SrYAu2Ga2 in P-3m1, No. 164; DFT-r2SCAN; absorption cross section per unit volume of a small sphere in water from 400 to 700 nm 23 μm²/μm³; absorption cross section per unit volume of a small sphere in water from 700 to 1350 nm 5.3 μm²/μm³
La2Si2O7 in P1, No. 1, Zr_{La}, 1a (0.31, 0.0, 0.49); r2SCAN with HSE06 band edges (remark: further charges may be stable); ZPL (h⁺ capture at q = 0) 4.96 eV; dFC (hole capture, initial charge state 0) 1.10 eV; mean phonon energy of the q → q + 1 hole-capture transition with q = 0 69 meV; Huang–Rhys factor (lower bound) for hole capture in the 0 charge state 16.0; classical barrier ΔEb for non-radiative hole capture in the 0 charge state 3.37 eV; peak photon energy emitted if hole capture by the 0 charge state is radiative 3.86 eV
Rb4MgU3O12 in Im-3m, No. 229; r2SCAN shifted to the HSE06 gap with spin–orbit coupling; optical absorption edge at 10 μm⁻¹ (direct transitions only) 4.12 eV; direct absorption coefficient at 589 nm 0.00 per μm; ideal solar cell efficiency for a 0.5 μm thick absorber with direct absorption only 1.3 %
Ba4Ni3CoS8 in Amm2; DFT-r2SCAN; S 3p PDOS per atom integrated over occupied states 5.1; occupied S 3p band center relative to the Fermi level -3.07 eV
Li8N2Se in I41md, No. 109; DFT-HSE06; electronic part of the relative permittivity (εel) 4.87; refractive index n 2.21; linear birefringence 0.008; below-bandgap Fresnel reflectance 0.142; clamped-ion polarisability 16.4 Å³ per formula unit
CsAl(SeO4)2 in P-3, No. 147; r2SCAN shifted to the HSE06 gap; long-wavelength refractive index 1.65; electronic part of the relative permittivity (εel) 2.71; index of refraction at 589 nm 1.66; Δn (long-wavelength limit) 0.013; birefringence Δn at 589 nm 0.014; Vd 57
Cs2RuBrCl5 in I4mm, No. 107; DFT-r2SCAN (remark: doubtful: the run may have ended in a false, metastable or unconverged electronic or spin state); average DOS within approximately ±0.4 eV of the Fermi level 0.362 states/eV per atom; spin polarization ratio near the Fermi energy -99.75 %; frequency of the highest optical mode at Γ in the computed cell 318.8 cm⁻¹
CsAuThSe3 in Cmcm, No. 63; r2SCAN+rVV10; Th 5f-band center vs. VBM (occupied states) -1.24 eV; Se 4p PDOS per atom integrated over occupied states 4.6; Se 4p-band center vs. VBM (occupied states) -2.24 eV
Rb2MnI6 in Fm-3m, (111) surface, 19.2 Å film; DFT-HSE06; maximum atom-resolved spin moment 4.061 μ_B
Pd4B(1 0 0) in C2/c, No. 15; RPBE; adsorption energy of atomic oxygen at the GGA-RPBE level 1.60 eV; CO adsorption energy (RPBE) -1.30 eV; energy of adsorption of O minus that of CO using the Hammer–Hansen–Nørskov revised PBE (RPBE) functional 2.90 eV
Ba2Au3ZnSn4 in P-4m2, No. 115; DFT-r2SCAN; calculated density 8.94 g/cm3
ReO3-type FeF3 in Pm-3m, No. 221; r2SCAN+U; shear modulus G 52.3 GPa; Young's modulus (Y) 136 GPa; Poisson's coefficient ν 0.30; calculated density 3.27 g/cm3; bulk modulus 115 GPa; elastic anisotropy index Aᵁ 3.2 [experimental value: FeF3 (R-3c): bulk modulus 14 GPa (time-of-flight neutron powder diffraction to 8.28 GPa); FeF3 (hexagonal): density 3.52 g/cm³]